formula & space group & theory & result & measured \\
\hline
rhombohedral GeSe & R3m & r2SCAN+rVV10 & calculated smallest valence-to-conduction band separation at the same k-point 0.52 eV & GeSe (orthorhombic layered, Pnma): smallest direct gap 1.21 eV (300 K, photoreflectance) \\
Hg2CoTaO6 & R-3 & hybrid DFT (HSE06) & calculated smallest valence-to-conduction band separation at the same k-point 2.80 eV & - \\
mercury oxide (HgO) & R3̄ & hybrid DFT (HSE06) & calculated smallest valence-to-conduction band separation at the same k-point 2.24 eV & - \\
CuHS & P2₁2₁2₁ & HSEsol & calculated smallest valence-to-conduction band separation at the same k-point 2.89 eV; ρ 3.58 g/cm3; E_compound − E_competing phases -38 meV atom⁻¹ & - \\
AgGe₂P₃ & Imm2 & HSE06+D3 & calculated smallest valence-to-conduction band separation at the same k-point 0.41 eV; ρ 4.77 g/cm3; E_compound − E_competing phases 58 meV atom⁻¹ & - \\
CaTi₂O₄ & Cmcm & r2SCAN+U+rVV10 & calculated smallest valence-to-conduction band separation at the same k-point 1.22 eV & - \\
Ruddlesden–Popper Sr₃Co₂O₅Cl₂ & - & DFT (r2SCAN) & calculated smallest valence-to-conduction band separation at the same k-point 0.42 eV & - \\
beryllium difluoride (BeF₂) & I4̄ & DFT (PBE) & calculated smallest valence-to-conduction band separation at the same k-point 8.18 eV & - \\
KZnAs & P6̄m2 & hybrid DFT (HSE06) & calculated smallest valence-to-conduction band separation at the same k-point 1.17 eV & - \\
ArFeF₄ & P2₁/c & hybrid DFT (HSE06) & calculated smallest valence-to-conduction band separation at the same k-point 2.71 eV & - \\
palladium dichloride (PdCl₂) & P2₁/c & hybrid DFT (HSE06) & calculated smallest valence-to-conduction band separation at the same k-point 2.63 eV & - \\
K₂NaCoCl₆ & R3̄ & hybrid DFT (HSE06) & calculated smallest valence-to-conduction band separation at the same k-point 3.24 eV & - \\
Cd(NH3)2Br2 & C2/m & hybrid DFT (HSE06) & calculated smallest valence-to-conduction band separation at the same k-point 4.57 eV & - \\
Cs₂SrCdBr₆ & P3̄m1 & hybrid DFT (HSE06) & calculated smallest valence-to-conduction band separation at the same k-point 4.40 eV & - \\
Li₃TaS₄ & P4̄3m & hybrid DFT (HSE06) & calculated smallest valence-to-conduction band separation at the same k-point 4.49 eV & - \\
RbZn₃ScS₅ & R3m & HSEsol & calculated smallest valence-to-conduction band separation at the same k-point 3.36 eV; ρ 3.84 g/cm3; E_compound − E_competing phases 16 meV atom⁻¹ & - \\
K₂CaSiO₄ & I4̄ & DFT (r2SCAN) & calculated smallest valence-to-conduction band separation at the same k-point 4.35 eV & - \\
BaPoO₃ & Imma & hybrid DFT (HSE06) & calculated smallest valence-to-conduction band separation at the same k-point 0.34 eV & - \\
RaBa₂WO₆ & I4/m & hybrid DFT (HSE06) & calculated smallest valence-to-conduction band separation at the same k-point 4.28 eV; ρ 7.50 g/cm3 & - \\
TlAg₂AuS₂ & P3̄1m & hybrid DFT (HSE06) & calculated smallest valence-to-conduction band separation at the same k-point 2.11 eV; ρ 6.44 g/cm3; E_compound − E_competing phases 32 meV atom⁻¹ & - \\
CrAsO4 & I41md & hybrid DFT (HSE06) & calculated smallest valence-to-conduction band separation at the same k-point 2.95 eV; ρ 5.57 g/cm3 & - \\
rhombohedral germanium(II) telluride & - & r2SCAN+rVV10 & calculated smallest valence-to-conduction band separation at the same k-point 0.72 eV & - \\
HgZrO₃ & R3̄c & DFT (r2SCAN) & calculated smallest valence-to-conduction band separation at the same k-point 1.96 eV & - \\
thallous triiodide (TlI₃) & C2/m & hybrid DFT (HSE06) & calculated smallest valence-to-conduction band separation at the same k-point 1.56 eV & - \\